Simulation summary

DFT (PBEsol) predicts that NiAs-type CuSn (-1% uniaxial strain along [0001]) has a resistivity times mean free path, ρλ (in the basal plane) of 8.471 10⁻¹⁶ Ω m², a resistivity times mean free path, ρλ (along c) of 9.991 10⁻¹⁶ Ω m², an energy relative to the unstrained cell of 0.846 meV/atom and a uniaxial stress, positive in tension of -1.424 GPa.

r2SCAN meta-GGA predicts that hcp lanthanum metal (at 4 GPa) has a resistivity times mean free path, ρλ (in the basal plane) of 9.217 10⁻¹⁶ Ω m² and a resistivity times mean free path, ρλ (along c) of 6.936 10⁻¹⁶ Ω m².

DFT-LDA gives copper (space group Fm3̄m) (-2.25% biaxial strain in the (001) plane, other dimensions held) a resistivity times mean free path, ρλ (in the basal plane) of 6.116 10⁻¹⁶ Ω m², a resistivity times mean free path, ρλ (along c) of 6.064 10⁻¹⁶ Ω m², an energy relative to the unstrained cell of 17.16 meV/atom and a mean in-plane stress, positive in tension of -11.97 GPa.

DFT (PBEsol) gives AuGa₂ (space group Fm3̄m) (+3% uniaxial strain along [001], other dimensions held) a resistivity times mean free path, ρλ (in the basal plane) of 10.46 10⁻¹⁶ Ω m², a resistivity times mean free path, ρλ (along c) of 9.803 10⁻¹⁶ Ω m², an energy relative to the unstrained cell of 5.760 meV/atom and a uniaxial stress, positive in tension of 3.147 GPa.

DFT (PBEsol) gives beryllium (space group P6₃/mmc) a resistivity times mean free path, ρλ (in the basal plane) of 17.71 10⁻¹⁶ Ω m², a resistivity times mean free path, ρλ (along c) of 25.60 10⁻¹⁶ Ω m², a Poisson's ratio (Hill average) of 0.052, a longitudinal speed of sound in a polycrystal of 13.27 km/s, a transverse speed of sound in a polycrystal of 9.123 km/s and an elastic Debye temperature of 1489 K. In experiments on it, the Poisson's ratio is 0.08 (I-70-A optical grade), the longitudinal speed of sound is 12890 m/s (293 K), the transverse speed of sound is 8880 m/s, or 8.88 km/s (293 K) and the Debye temperature is 1440 K (compiled low-temperature limit).

DFT (PBEsol) gives AlRu₂Si (space group P4/mmm) (1 + 1 superlattice) a resistivity times mean free path, ρλ (in the basal plane) of 8.868 10⁻¹⁶ Ω m², a resistivity times mean free path, ρλ (along c) of 9.833 10⁻¹⁶ Ω m², a Poisson's ratio (Hill average) of 0.278, a longitudinal speed of sound in a polycrystal of 7.066 km/s, a transverse speed of sound in a polycrystal of 3.918 km/s and an elastic Debye temperature of 557.6 K.

DFT (PBEsol) predicts that ε-ZrH2 (space group I4/mmm) has a resistivity times mean free path, ρλ (in the basal plane) of 20.30 10⁻¹⁶ Ω m² and a resistivity times mean free path, ρλ (along c) of 17.80 10⁻¹⁶ Ω m².

r2SCAN meta-GGA gives γ-MoC (space group P-6m2) (at 10 GPa) a resistivity times mean free path, ρλ (in the basal plane) of 15.73 10⁻¹⁶ Ω m² and a resistivity times mean free path, ρλ (along c) of 19.56 10⁻¹⁶ Ω m².

DFT (PBEsol) gives B2 LaMg (space group Pm3̄m) (+2% uniaxial strain along [001]) a resistivity times mean free path, ρλ (in the basal plane) of 14.37 10⁻¹⁶ Ω m², a resistivity times mean free path, ρλ (along c) of 14.18 10⁻¹⁶ Ω m², an energy relative to the unstrained cell of 0.854 meV/atom and a uniaxial stress, positive in tension of 0.455 GPa.

r2SCAN meta-GGA gives NiAs-type scandium monotelluride (-1.2% uniaxial strain along [0001]) a resistivity times mean free path, ρλ (in the basal plane) of 31.11 10⁻¹⁶ Ω m², a resistivity times mean free path, ρλ (along c) of 12.40 10⁻¹⁶ Ω m², an energy relative to the unstrained cell of 0.522 meV/atom and a uniaxial stress, positive in tension of -0.649 GPa.

r2SCAN meta-GGA predicts that C₂TaZr (space group P6̄m2) has a resistivity times mean free path, ρλ (in the basal plane) of 11.88 10⁻¹⁶ Ω m² and a resistivity times mean free path, ρλ (along c) of 10.18 10⁻¹⁶ Ω m².

r2SCAN meta-GGA predicts that rock-salt NbC (space group Fm-3m) (+1.5% uniaxial strain along [001]) has a resistivity times mean free path, ρλ (in the basal plane) of 7.163 10⁻¹⁶ Ω m², a resistivity times mean free path, ρλ (along c) of 7.302 10⁻¹⁶ Ω m², an energy relative to the unstrained cell of 4.528 meV/atom and a uniaxial stress, positive in tension of 8.583 GPa.

DFT-LDA gives ε-HfH2 (space group I4/mmm) a resistivity times mean free path, ρλ (in the basal plane) of 18.79 10⁻¹⁶ Ω m² and a resistivity times mean free path, ρλ (along c) of 17.61 10⁻¹⁶ Ω m².

r2SCAN meta-GGA predicts that AgTi₂ (space group I4/mmm) (+3% biaxial strain in the (001) plane) has a resistivity times mean free path, ρλ (in the basal plane) of 19.10 10⁻¹⁶ Ω m², a resistivity times mean free path, ρλ (along c) of 14.72 10⁻¹⁶ Ω m², an energy relative to the unstrained cell of 8.154 meV/atom and a mean in-plane stress, positive in tension of 2.787 GPa.

DFT (PBEsol) gives C₂Hf₂NTi (space group P3m1) a resistivity times mean free path, ρλ (in the basal plane) of 12.42 10⁻¹⁶ Ω m², a resistivity times mean free path, ρλ (along c) of 19.68 10⁻¹⁶ Ω m², a Poisson's ratio (Hill average) of 0.198, a longitudinal speed of sound in a polycrystal of 6.912 km/s, a transverse speed of sound in a polycrystal of 4.239 km/s and an elastic Debye temperature of 621.6 K.

r2SCAN meta-GGA gives C₃HfTa₂ (space group I4/mmm) a resistivity times mean free path, ρλ (in the basal plane) of 9.547 10⁻¹⁶ Ω m², a resistivity times mean free path, ρλ (along c) of 8.652 10⁻¹⁶ Ω m², a Poisson's ratio (Hill average) of 0.206, a longitudinal speed of sound in a polycrystal of 6.613 km/s, a transverse speed of sound in a polycrystal of 4.023 km/s and an elastic Debye temperature of 586.1 K.